[r2SCAN+U] Ag2FeSbO6 (P21/c): shear modulus = 73.1 GPa, Young's modulus = 191 GPa, Poisson ratio = 0.30, density = 7.03 g/cm³, hydrostatic bulk modulus = 161 GPa, universal anisotropy index = 0.08
[r2SCAN+rVV10] C10H10CoN4O4 (#14): hole mass (along b) = 12 m_e
[r2SCAN+rVV10] Sc3Sb2Te (#71) (remark: metallic, and in good metals electrons carry most of the heat): electronic thermal conductivity by Wiedemann Franz at 300 K (r2SCAN) = 35 W/(m K), bulk over shear modulus = 1.62, longitudinal sound speed = 4.83 km/s, transverse sound speed = 2.81 km/s, mean sound speed = 3.12 km/s, Debye temperature = 317 K, minimum lattice thermal conductivity = 0.68 W/(m K)
[dielectric-dependent PBE0] a-Nb0.6Zr0.4O2.3 on 4H-SiC (remark: a learned potential made the glass): theoretical insulator gap = 5.175 eV
[HSE06 + SOC] InAs1−xSbx (x = 0.3125)–InAs1−xSbx (x = 0.125) heterointerface (substrate: InAs(001)): hole barrier from the first layer into the second = 0.207 eV
[r2SCAN+rVV10] Li6GeI8 (Fm-3m): field gradient Vzz (Li) = 0.00 ×10²¹ V/m², field gradient Vzz (Ge) = 0.00 ×10²¹ V/m²
[r2SCAN+rVV10] ScNaTe2 (#166): net moment = 0.00 μB/atom
[OFR2] Ca2Mg3Zn (R-3m): energy of formation = -0.14 eV/atom
[r2SCAN] RhNiCoTa (#47): states at Fermi level with spin-orbit coupling = 0.28 per eV per atom, cohesive energy with spin-orbit coupling = 5.86 eV/atom
[r2SCAN+D3(BJ)] C14H12O8S4 (#2), (001)-plane biaxial strain: +2%: hole mass (harmonic mean over directions) = 2.393 m_e
[r2SCAN] Zn4LaSr (#47): colour CIELAB (L*) = 83, colour CIELAB (a*) = 1, colour CIELAB (b*) = 3, colour CIELAB (C*) = 3
[SCAN+rVV10] HfSe2 (#166), 2D form, 4 ML: theoretical band gap = 0.71 eV; vs observed: bulk HfSe2 (1T): band gap = 1.1 eV (indirect)
[r2SCAN+rVV10] C12H7NO3 (#2): field gradient Vzz (N) = -2.38 ×10²¹ V/m², field gradient's asymmetry (N) = 0.11, quadrupole coupling size (N) = 1.18 MHz, highest NQR line (N) = 0.916 MHz
[HISS] CClN (#59): theoretical smallest direct gap = 8.020 eV
[r2SCAN] Ir2LaSi4 (#62): interband ε2 (3 eV) = 18, interband ε2 (5 eV) = 11
[HSE06] Fr2AgBiI6 (Fm-3m), Ge substituting for Bi, 1 in 4 (remark: doubtful): substitution energy = 1.39 eV
[PET-OMat-S (machine-learned potential)] NiCuTe (F-43m), -3% biaxial strain in the (001) plane, other dimensions held: lowest optical phonon at the zone centre (negative if imaginary) = 131.8 cm⁻¹
[r2SCAN] GaRh3La2(10-14) (#166): surface energy = 1.29 J/m2
[HLE17] ThBa3Se7 (#44), geometry optimized at the r²SCAN+rVV10 level: theoretical least direct gap = 1.36 eV
[GW (G₀W₀@r2SCAN)] cubic TiSrO3: theoretical band gap = 3.58 eV; vs observed: band gap = 3.2 eV (298 K)
[r2SCAN] AuMoV2 (#123): shear modulus = 87.3 GPa, Young's modulus = 226 GPa, Poisson ratio = 0.30, density = 10.9 g/cm³, hydrostatic bulk modulus = 186 GPa, universal anisotropy index = 0.07
[r2SCAN] CuPdAsO (#129): elastic constant (C11) = 159 GPa, elastic constant (C12) = 104 GPa, elastic constant (C13) = 43.7 GPa, elastic constant (C33) = 78.5 GPa, elastic constant (C44) = 6.9 GPa, elastic constant (C66) = 35.3 GPa
[r2SCAN+U] Mg2FeO4 (Fd-3m): plasma frequency = 1.81 eV, rms Fermi velocity = 1.41 ×10⁵ m/s, resistivity times mean free path = 24.6 ×10⁻¹⁶ Ω m², spin polarisation of current = 100 %
[PET-OMat-S (machine-learned potential)] Cd5HgTe6 (P1), neutral Te vacancy (site 2 of 6), 24-atom cell, from the pure elements: defect formation energy = 1.53 eV
[r2SCAN] Fe5Se4 (#87): energy of formation = -0.27 eV/atom
[r2SCAN] Gd3ScO (Pm-3m), (110) surface, ending in half a plane of Gd over GdScO: outer atoms move out from slab middle (Gd) = -0.11 Å
[r2SCAN] AuCuCaSi2(101) (#119), half a plane of Ca termination above Cu and, on the other side, half a plane of Ca termination above Au: mean surface energy = 1.13 J/m², mean tensile surface stress averaged over directions = 0.4 N/m
[r2SCAN] Pt8YP2 (#12): interband ε2 (3 eV) = 12, interband ε2 (5 eV) = 7.5
[HISS] CF4 (#15), 2 GPa: theoretical band gap = 13.86 eV
[r2SCAN+U] NiZnO2 (#166): theoretical band gap = 2.27 eV
[PBE] WMnO4 (#13): energy of formation = -1.96 eV/atom; vs observed: formation enthalpy = -2.255 eV/atom (powder, 298.15 K)
[r2SCAN with HSE06 band edges] PdSeO4 (C2/c), Cl on O's site, site 8f at 0.02 0.23 0.08, in equilibrium with the phases into which the crystal would decompose: formation energy with Fermi level in mid gap = 2.03 eV